K₃Au₃Sb₂ (space group R-3m) by r2SCAN+rVV10 => atomic volume 29 Å3/atom; vs lab value: volume = 29.83 Å³/atom (diffraction)